r2SCAN predicts that La3MnWO6S3 in P63/m has a magnetization M of 0.0 Bohr magnetons per atom.
r2SCAN+U predicts that rhombohedral Mn$_2$CrTi$_3$(PO$_4$)$_6$ in R3 has a modulus of elasticity in shear of 63.5 GPa, a Young's modulus E of 165 GPa, a Poisson's ratio σ of 0.30, a theoretical density of 3.27 g/cc, a bulk modulus B of 137 GPa and a universal elastic anisotropy index of 0.05.
HSE06 gives neutral antisite beryllium on the aluminum sublattice in cubic Be$_4$CoAl in F$\bar{4}$3m (48-atom cell, μ$_i$ = μ$_i$(pure element)) (remark: doubtful: it includes the strain energy of another functional's geometry) a formation energy E$_f$ of 1.3 eV.
BEEF-vdW predicts that an ultrathin sheet of orthorhombic FeGeOSe in Pca2$_1$ (1 ML) (remark: not the ground state) has an energy of cleavage of 0.2 J/m^2.
r2SCAN+rVV10 with HSE06 band edges predicts that an aluminum self-interstitial in defect chalcopyrite zinc aluminum telluride (under the most favorable growth conditions for the defect) has a defect formation energy of the +1 charge state for E$_F$ at the valence band edge of 0.88 eV, a defect formation energy of the 0 charge state for E$_F$ at the valence band edge of 3.11 eV and a defect formation energy of the -1 charge state for E$_F$ at the valence band edge of 5.34 eV.
r2SCAN gives a neutral zirconium vacancy in reidite (zirconium orthosilicate) (Zr-rich limit) a ΔM$_{net}$ of 0.0 μ_B.
HSE06 predicts that monoclinic LaIn$_3$S$_6$ in P2$_1$/m has a theoretical band gap of 2.0 eV.
SevenNet-l3i5 (machine-learned potential) predicts that YLa3O in Pm-3m has a formation energy from the elements of -1.1 eV per atom.
r2SCAN gives monoclinic HoErO$_2$Se in P2$_1$/m (remark: 4f levels left out) a formation energy relative to the convex hull of 1 meV/atom and a theoretical density of 8.17 g/cc.
r2SCAN predicts that trigonal ZrTaAlC in P$\bar{3}$m1 has a size of the Ta NMR quadrupolar coupling C$_Q$ of 102 MHz, a maximum tantalum nuclear quadrupole resonance (NQR) frequency of 21.9 MHz, an Al-site V$_{zz}$ of -4.63 ×10²¹ V/m², an Al-site field-gradient asymmetry parameter of 0.00, a size of the Al NMR quadrupolar coupling C$_Q$ of 16.4 MHz and a maximum aluminum nuclear quadrupole resonance (NQR) frequency of 4.92 MHz.
AM05 gives dimorphite (tetraarsenic trisulfide) (remark: it relaxed far from the starting structure) a lattice parameter along the a axis of 9.991 Å, a lattice parameter b of 12.570 Å and a cell length c of 14.498 Å. When As4S3 (Pnma) is measured, a = 9.12, b = 7.99, c = 10.1 Å (diffraction, on the paper's own axes).
r2SCAN with HSE06 band edges predicts that a substitutional oxygen impurity at the antimony site in tetragonal Ti$_2$Ni$_2$GaSb in I$\bar{4}$2d has a number of unpaired spins in charge state +1 of 0.00 and a number of unpaired spins in charge state 0 of 1.
r2SCAN+rVV10 with HSE06 band edges predicts that a film of silver aluminum telluride (103) on copper indium telluride (103), fit 2 (remark: not checked against measurements) has an E$_v$(AgAlTe$_2$) - E$_v$(CuInTe$_2$) of -0.44 eV and an E$_c$(AgAlTe$_2$) - E$_c$(CuInTe$_2$) of 0.69 eV.
HSE06 + spin-orbit coupling gives holes in the valence band of cubic BaLaMgSbO$_6$ in F$\bar{4}$3m a Seebeck coefficient (1e+18 cm⁻³ doping, 900 K) of 846 μV K⁻¹, a Seebeck coefficient (1e+19 cm⁻³ doping, 900 K) of 647 μV K⁻¹, a Seebeck coefficient (1e+20 cm⁻³ doping, 900 K) of 449 μV K⁻¹ and a Seebeck coefficient (1e+21 cm⁻³ doping, 900 K) of 253 μV K⁻¹.
r2SCAN predicts that ThCr2Si2-type BaCo$_2$As$_2$ has a V/N of 20 Å^3/atom.
r2SCAN+rVV10 predicts that a trigonal Cd$_2$TeSe(11$\bar{2}$0) slab in P3m1 (Cd$_2$TeSe-terminated, with Cd$_2$TeSe beneath, from the bulk band edges) has a valence band maximum below the vacuum level of 5.5 eV.
r2SCAN predicts that orthorhombic Fe$_5$Co in Cmmm has a largest local moment of 2.89 μ_B, a μ_0M_s of 2.54 T, an unsigned degree of spin polarisation at E$_F$ of 52 % and a min(E$_{non}$-FM) − E$_{FM}$ of 122 meV per magnetic atom.
AMSET without the carriers' screening of phonons (r2SCAN's bands fitted to HSE06's, with spin-orbit coupling) gives rhombohedral Y$_3$ScO$_6$ in R3 (temperature: 600, bands: hse06, carriers: holes, doping: 19) a relative contribution of polar optical phonons to hole scattering in the pure crystal at 600 K of 71 %, a hole POP scattering rate at 600 K (undoped crystal) of 226.8 per ps, a p-type conductivity at p = 10¹⁹ cm⁻³ and 600 K (AMSET) of 1 S/cm and a S (AMSET, p = 10¹⁹ cm⁻³, T = 600 K) of 646 μV K⁻¹.
r2SCAN with HSE06 band edges gives an interstitial hydrogen atom in tetragonal MgHfN$_2$ in I4$_1$/amd (under the most favorable growth conditions for the defect) an energy of defect formation with the Fermi level at the gap centre of 0.94 eV.
r2SCAN predicts that monoclinic Ba$_6$Si$_2$O in P2$_1$/c has a formation energy relative to the convex hull of 63 meV/atom, a cohesive energy per atom of 3.58 eV per atom and a theoretical density of 4.39 g/cc.
r2SCAN predicts that the (110) surface of Mg6Ir in Cmcm (ending in Mg over 2 Mg) has a tensile surface stress τ averaged over in-plane directions of 0.4 N/m.
r2SCAN predicts that hexagonal RbNiH$_3$ in P6$_3$/mmc has a Rb-site V$_{zz}$ of 4.69 ×10²¹ V/m², a Rb-site field-gradient asymmetry parameter of 0.03, a size of the Rb NMR quadrupolar coupling C$_Q$ of 15.1 MHz, a maximum rubidium nuclear quadrupole resonance (NQR) frequency of 7.57 MHz, a Ni-site V$_{zz}$ of -2.63 ×10²¹ V/m² and a Ni-site field-gradient asymmetry parameter of 0.00.
HSE06 predicts that hexagonal La$_3$AlTiTe$_7$ in P6$_3$ has a theoretical minimum direct energy gap of 1.32 eV and a theoretical SOC-corrected band gap of 1.29 eV.
r2SCAN+rVV10 gives rhombohedral HfSe$_2$ (hafnium diselenide) in R$\bar{3}$m a splitting of the top two valence bands of 0.00 eV.